compound; space group; system; method; remark; result; measured
Ag3Pt3NiSn; Amm2; -; r2SCAN; -; ΔE_f -0.07 eV atom⁻¹; -
Mg3NiO4; Pm-3m; +3% uniaxial strain along [110], other dimensions held; r2SCAN; -; "maximum zone-centre vibrational frequency of the computational cell 555.6 1/cm; highest spin magnetic moment among all atomic sites 1.581 μB; ΔE vs. the undeformed cell 8.626 meV per atom; σ (uniaxial, tension positive) 9.727 GPa"; -
wurtzite BeS; P63mc; at 1.5 GPa; PET-OMat-S (machine-learned potential); without LO-TO splitting; maximum zone-center phonon frequency (no LO-TO splitting) 613 1/cm; -
ZnGa12Al6; R-3; -; r2SCAN; -; "Al quadrupolar coupling constant C_Q (absolute value) 3.26 MHz; maximum aluminum nuclear quadrupole resonance (NQR) frequency 0.882 MHz"; -
hafnium nickel tin half-Heusler; -; -; MACE-MPA-0 (a learned potential that was trained on PBE), at its own relaxed structure and not DFT's; -; cell volume per atom 19.0 Å³/atom; volume 18.76 Å³/atom (diffraction)
HfRu5Cu2; Pbcm; -; r2SCAN; -; net magnetic moment μ 0.00 μ_B/atom; -
orthorhombic perovskite zinc metagermanate; -; temperature: 300 K; r2SCAN; -; "lattice thermal conductivity κ_L 6.9 W/m-K; isotope-pure lattice thermal conductivity (LTC) 7.0 W/m-K; polycrystalline lattice thermal conductivity (100 nm grain size) 4.9 W/m-K; phonon thermal diffusivity 2.0 mm²/s; constant-volume volumetric heat capacity ρc_v 3.36 MJ/(m³ K); heat-capacity-weighted phonon–phonon linewidth in per cent of frequency 2.4"; -
(001)-oriented Sr3Si2As4 surface; C2/c; terminated by Si over As, from the bulk band edges; r2SCAN+rVV10; -; surface IP 4.24 eV; -
Ba2YMnS5; Cmc21; -; r2SCAN+rVV10; -; "mean net atomic charge of Ba from Bader analysis 1.49 e; mean net atomic charge of Y from Bader analysis 2.01 e; mean net atomic charge of Mn from Bader analysis 1.21 e; mean net atomic charge of S from Bader analysis -1.24 e"; -
Ca2MgCl6; C2/m; -; r2SCAN+rVV10; -; "electric field gradient V_zz at Ca 1.41 ×10²¹ V/m²; Ca-site field-gradient asymmetry parameter 0.48; Ca quadrupolar coupling constant C_Q (absolute value) 1.39 MHz; maximum calcium nuclear quadrupole resonance (NQR) frequency 0.291 MHz; electric field gradient V_zz at Mg 0.72 ×10²¹ V/m²; Mg-site field-gradient asymmetry parameter 0.88"; -
Cr2VMoO6; R3; temperature: 600 K; r2SCAN+U; -; "force from third-order IFCs as % of that from second-order IFCs at classical thermal displacements 21; Γ_4ph as a percentage of Γ_total for heat-carrying phonons 4; off-diagonal contribution to lattice thermal conductivity in percent 6"; -
denningite-type CuMnTe4O10; -; -; r2SCAN+U; -; "electric field gradient V_zz at Cu -16.3 ×10²¹ V/m²; Cu-site field-gradient asymmetry parameter 0.02; Cu quadrupolar coupling constant C_Q (absolute value) 86.7 MHz; maximum copper nuclear quadrupole resonance (NQR) frequency 43.4 MHz; electric field gradient V_zz at Mn -3.42 ×10²¹ V/m²; Mn-site field-gradient asymmetry parameter 0.29"; -